HSE run on GdLu2Al5O12 (space group I-42d) finished: theoretical energy gap = 6.2 eV
HSE run on LiSrSeBr (space group R-3m) finished: theoretical energy gap = 4.3 eV
DD-r²SCANH with spin-orbit coupling run on RbScF4 (space group Pmmn) finished: theoretical energy gap = 12.4 eV
r²SCAN run on ordered Hf0.5Ti0.5NbN (space group Pm) finished: theoretical energy gap = 0.0 eV
HSE03 run on Pd3In (space group Pm-3m), uniaxial strain ∥ [111]: +1.6% finished: theoretical energy gap = 0.0 eV
r²SCAN run on LaHfSbO6 (space group P312) finished: theoretical energy gap = 4.1 eV
DD-r²SCANH with spin-orbit coupling run on RbNaMgCl4 (space group Pnma) finished: theoretical energy gap = 9.0 eV
AM05 run on ordered SrRu2GeAs0.5P0.5 (space group Amm2), +2% isotropic strain within the (100) plane finished: theoretical energy gap = 0.0 eV
HSE06+D3(BJ) run on 1T-niobium diselenide, uniaxial strain ∥ [1-100]: -1.2% finished: theoretical energy gap = 0.0 eV [experiment: unstrained NbSe2 (P63/mmc): band gap = 0 eV (a metal, no gap)]
HSE run on Sr2PdPuO6 (space group R-3) finished: theoretical energy gap = 2.0 eV
HSE run on CaAg2PbCl8 (space group P2/m) finished: theoretical energy gap = 0.0 eV
r²SCAN run on Ti2MoSi2 (space group P4/mbm) finished: theoretical energy gap = 0.0 eV
DFT-LDA run on VW2 (space group I4/mmm) finished: theoretical energy gap = 0.0 eV
HSE run on Rb2Au2HfS4 (space group C222), same cell size and shape as Rb2Ag2HfS4 finished: theoretical energy gap = 1.8 eV
HSE run on C20H12CuN2O4 (space group P21/c) finished: theoretical energy gap = 3.5 eV
HSE run on InGa2UCl8 (space group P2/m) finished: theoretical energy gap = 1.6 eV
HSE run on Ba10YBi9O30 (space group P-1) finished: theoretical energy gap = 1.1 eV
HSE run on Sr3LaV3O12 (space group Cm) finished: theoretical energy gap = 5.0 eV
HSE run on ordered SnS0.25Se0.25Te0.5 (space group R3m) finished: theoretical energy gap = 0.4 eV
HSEsol run on MgNi3O4 (space group Pm-3m) finished: theoretical energy gap = 4.5 eV
HSE run on ordered As2Se1.5S1.5 (space group P31m) finished: theoretical energy gap = 2.0 eV [experiment: As2Se1.5S1.5 (amorphous): optical gap = 2.0 eV]
WC run on Mn2FeCoAl8 (space group I4/mmm) finished: theoretical energy gap = 0.0 eV
HSE run on PbBi2Se4 (space group C2/m) finished: theoretical energy gap = 1.0 eV [experiment: PbBi2Se4 (R-3m): band gap = 0.32 eV]
HSE run on Cs2CaZn2S4 (space group C2/m), uniaxial strain ∥ [010]: -1% finished: theoretical energy gap = 3.6 eV
HSE12 run on HfV3C2N2 (space group Pmmm) finished: theoretical energy gap = 0.0 eV
HSE run on CsOsOBr4 (space group C2/m) finished: theoretical energy gap = 0.3 eV
BEEF-vdW run on Pd2Au8InSn (space group P-1) finished: theoretical energy gap = 0.0 eV
vdW-DF-cx run on scheelite-type calcium molybdate (space group I4_1/a), -0.5% isotropic strain within the (110) plane finished: theoretical energy gap = 3.6 eV [experiment: unstrained CaMoO4 (I41/a): band gap = 3.87 eV (powder, optical band gap)]
OFR2 run on MnPt3 (space group P4/mmm) (remark: not the ground state) finished: theoretical energy gap = 0.0 eV
PBE0 run on rutile-type nickel fluoride finished: theoretical energy gap = 6.8 eV [experiment: band gap = 9.0 eV]
HSE run on Ba2RhTaO6 (space group P6_3/mmc) finished: theoretical energy gap = 3.7 eV
HSE06+D3 run on ScSb5Se3Te6 (space group Cm), 2D slab, 2-layer slab finished: theoretical energy gap = 0.8 eV